First-principles data

At the r²SCAN level, LaCe5N6 (lanthanum cerium nitride) in #12 shows a second-order elastic constant C11 of 224 GPa, a second-order elastic constant C12 of 70.3 GPa, a second-order elastic constant C13 of 72.5 GPa, a second-order elastic constant C22 of 223 GPa, a second-order elastic constant C23 of 71.8 GPa and a second-order elastic constant C33 of 224 GPa. At the HSEsol level, the Sr-Au-Sn-Pb compound Sr3Au2Sn3Pb in #1 (Cm order with 67% unlike pairs) (remark: doubtful: it includes the strain energy of another functional's geometry) shows a relative energy vs. the Cm ordering with 33% heteroatomic pairs of -9.832 meV/atom. At the PBEsol level, InSbF6 in #12 (-3% uniaxial strain along [100]) shows an atomic volume of 17.7 Å3/atom. As measured, C2H10Cl2N2O (P21/c) has a volume of 9.26 Å³/atom (150 K, diffraction). At the r2SCAN+rVV10 level, C2H10Cl2N2O in #14 shows an atomic volume of 9.1 Å3/atom. At the r2SCAN+rVV10 with HSE06 band edges level, trigonal Si3N4(10-10)/cubic SrTiO3(110) shows a valence-band edge of the film above that of the substrate of 1.92 eV and a conduction-band edge of the film above that of the substrate of 4.73 eV. At the r²SCAN level, the (11-20) surface plane of Hf-Ru-Ga compound Hf2Ru5Ga2 in #164 shows a work function φ of 4.47 eV. At the r²SCAN level, Ba4Nb4O11 in P4/mmm shows a second-order elastic constant C11 of 313 GPa, a second-order elastic constant C12 of 140 GPa, a second-order elastic constant C13 of 83.1 GPa, a second-order elastic constant C33 of 242 GPa, a second-order elastic constant C44 of 73.5 GPa and a second-order elastic constant C66 of 118 GPa. According to PET-OMAD-S (machine-learned potential), the Ti-Cu-Al compound Ti2CuAl5 in #123 has a min. optical phonon freq. at Γ (imag. as negative) of 13.58 cm-1. At the r²SCAN level, SrCuO6I in P312 (remark: doubtful: two programs disagree under PBEsol) shows a net spin moment of 0.22 μB/atom. At the r²SCAN level, Sr2Ta5O9 in P4/mmm shows an imaginary part of the interband dielectric function at 3 eV of 5.6 and an imaginary part of the interband dielectric function at 5 eV of 2.6. Experimentally, Cu6GeWSe8 (hexagonal) has a band gap of 1.59 eV (polycrystal). According to HSE06, Cu6GeWSe8 in P63mc has a calculated bandgap of 1.39 eV. At the r2SCAN+rVV10 level, Ba2GaZrTe5 (barium gallium zirconium telluride) in #36 shows a second-order elastic constant C11 of 63.0 GPa, a second-order elastic constant C12 of 22.7 GPa, a second-order elastic constant C13 of 31.0 GPa, a second-order elastic constant C22 of 44.5 GPa, a second-order elastic constant C23 of 23.3 GPa and a second-order elastic constant C33 of 46.8 GPa. According to r²SCAN, Y2AuSi2 (yttrium gold silicide) in #127 has an optical reflectivity R at 450 nm of 47 %, an optical reflectivity R at 550 nm of 50 %, an optical reflectivity R at 633 nm of 45 % and an optical reflectivity R at 650 nm of 45 %. At the WC level, Ge3As4 in #176 shows a calculated bandgap of 0.00 eV. At the HSE06 level, Rb2AmBr6 (rubidium americium bromide) in #12 shows a calculated bandgap of 1.05 eV. At the r²SCAN level, Sr2Ru2O7 (strontium ruthenium oxide) in #227 shows a heat of formation of -1.89 eV/atom. According to SevenNet-l3i5 (machine-learned potential), SrAgO2 (strontium silver oxide) in #123 (+1.6% uniaxial strain along [001], other dimensions held) has a min. optical phonon freq. at Γ (imag. as negative) of 84.86 cm-1. According to r2SCAN shifted to the HSE06 gap, NaSbP2S6 in #4 has a refractive index for 589 nm light polarised parallel to the b-axis of 2.55, a refractive index at 589 nm in a direction 27° from the a axis of 2.57 and a principal refractive index at 589 nm (axis inclined 30° to c) of 2.76. According to r²SCAN, CrMn4Co3 in P4/mmm has a bare Drude plasma energy of 2.73 eV, a minimum unscreened plasma energy over polarizations of 2.39 eV, a lowest plasmon energy ħω_pl of 9.18 eV, a solar-weighted absorptance of an optically thick sample of 45 %, a T_vis of a 10 nm film of 20 % and a width of the hyperbolic region of 0.00 eV. According to r2SCAN with HSE06 band edges, a native O interstitial (O_{i}) in Tm4O4(BO3)Cl in #14 has an unpaired-electron count n_unp at a net charge of +1 of 1, an unpaired-electron count n_unp at a net charge of 0 of 0.00, an unpaired-electron count n_unp at a net charge of -1 of 1 and an unpaired-electron count n_unp at a net charge of -2 of 0.00. According to r²SCAN, double perovskite Cs2NaInF6 has a second-order elastic constant C11 of 66.3 GPa, a second-order elastic constant C12 of 27.8 GPa and a second-order elastic constant C44 of 23.9 GPa. At the r²SCAN level, the Ni-Pt compound NiPt in #63 shows a nickel electric field gradient (V_zz) of -1.22 ×10²¹ V/m², a Ni NQCC (absolute value) of 4.77 MHz and a Ni NQR frequency ν_NQR (highest line) of 2.50 MHz. At the r2SCAN+rVV10 shifted to the HSE06 gap level, C4H7N2O3PZn in #19 shows a threshold energy for direct absorption of 1 per micrometer of 6.04 eV, a calculated absorption threshold measured from the band-gap energy of 0.00 eV, a threshold energy for direct absorption of 10 per micrometer of 6.07 eV, a 589 nm absorption coefficient due to k-conserving transitions of 0.00 per μm and a photovoltaic efficiency limit of a 0.5 μm film from direct optical transitions of 0.0 %. According to PBEsol, the Ca-Zn-Ga compound CaZnGa2 in #166 has a B_0 of 52 GPa. At the r2SCAN+U level, a random alloy of YTi0.75Mn0.25O3 in Pnma shows an atomic volume of 11.7 Å3/atom. According to PBEsol, K3La2YTe6 (potassium lanthanum yttrium telluride) in #12 has a mass per unit volume of 4.729 g/cm³, an average distance from each atom to its closest neighbor of 3.203 Å, a length of lattice vector a of 7.914 Å, a lattice parameter b of 13.71 Å, a unit-cell parameter c of 8.510 Å and an angle between the a and c axes of the conventional cell of 108.1 deg. According to r²SCAN, ScNiPdSi3 in I4/mmm has an average Sc Bader charge of 1.62 e, an average Ni Bader charge of -1.24 e, an average Pd Bader charge of -0.77 e and an average Si Bader charge of 0.13 e. At the r²SCAN level, the Co-Ni-Rh compound Co3Ni2Rh2 in #12 shows a PDOS(E_F) of cobalt 3d orbitals per eV per atom of Co of 0.96, a PDOS(E_F) of nickel 3d orbitals per eV per atom of Ni of 0.85 and a PDOS(E_F) of rhodium 4d orbitals per eV per atom of Rh of 0.86. At the HSE06 level, a neutral native Ga interstitial (Ga_{i}) in Ga2Al2P3As in #6 (32-atom cell, from the pure elements) (remark: doubtful: it includes the strain energy of another functional's geometry) shows a defect formation energy of 3.94 eV. At the r²SCAN level, AgGeIrO6 in #15 shows a second-order elastic constant C11 of 281 GPa, a second-order elastic constant C12 of 141 GPa, a second-order elastic constant C13 of 65.0 GPa, a second-order elastic constant C22 of 259 GPa, a second-order elastic constant C23 of 57.4 GPa and a second-order elastic constant C33 of 109 GPa. According to r²SCAN, CsGa3(SeO3)2F6 in #186 (at 600 K) has an a-axis phonon thermal conductivity κ_ph of 1.6 W m⁻¹ K⁻¹, a κ_L,b of 1.6 W m⁻¹ K⁻¹ and a phonon thermal conductivity parallel to c of 0.67 W m⁻¹ K⁻¹. At the r2SCAN+U level, FeAlGe2O7 in P-1 shows a mass per unit volume of 5.43 g/cm³ and an energy above the convex hull of competing phases of 43 meV/atom.